Calculations on LaRhIrAs2 [P4/nmm, tetragonal] with DFT (r2SCAN) yield a total magnetic moment per atom of 0.00 μB/atom.
Calculations on Mo5Mn6Si8 [Pnma] with DFT (r2SCAN) (remark: the magnetic order is undecided) yield a total magnetic moment per atom of 0.78 μB/atom.
With r2SCAN+rVV10, we obtain for Hf3MoAs6 [Pmc21, orthorhombic] a total magnetic moment per atom of 0.00 μB/atom.
Calculations on Ge2WF8 [P-1] with r2SCAN+U+rVV10 yield a total magnetic moment per atom of 0.00 μB/atom.
With DFT (r2SCAN), we obtain for LaMn2Si2 [Imma, orthorhombic] a total magnetic moment per atom of 0.00 μB/atom. When LaMn2Si2 (I4/mmm) is measured, the net moment is 0.688 μB/atom (give or take 0.08, the ferromagnetic component of a canted order, at 3 K, by neutron diffraction, on a powder).
Calculations on GdYB8 [Cmmm, orthorhombic] with DFT (r2SCAN) yield a total magnetic moment per atom of 0.00 μB/atom.
With DFT (r2SCAN), we obtain for Ru2SiO6 [P-421m] a total magnetic moment per atom of 0.00 μB/atom.
Calculations on BaMnSn [P4/nmm, tetragonal] with hybrid DFT (HSE06) yield a total magnetic moment per atom of 0.00 μB/atom.
With r2SCAN+U, we obtain for Co3MnO4 [Pmn21] (remark: the magnetic order is undecided) a total magnetic moment per atom of 0.00 μB/atom.
Calculations on MnZn2InN [P4/mmm, tetragonal] (using the MnCo2InN cell parameters) with hybrid DFT (HSE06) yield a total magnetic moment per atom of 0.60 μB/atom.
With r2SCAN+U, we obtain for BaCo2GeO6 [R-3c] a total magnetic moment per atom of 0.00 μB/atom.
Calculations on La2Y3Rh2 [C2/m, monoclinic] with DFT (r2SCAN) yield a total magnetic moment per atom of 0.05 μB/atom.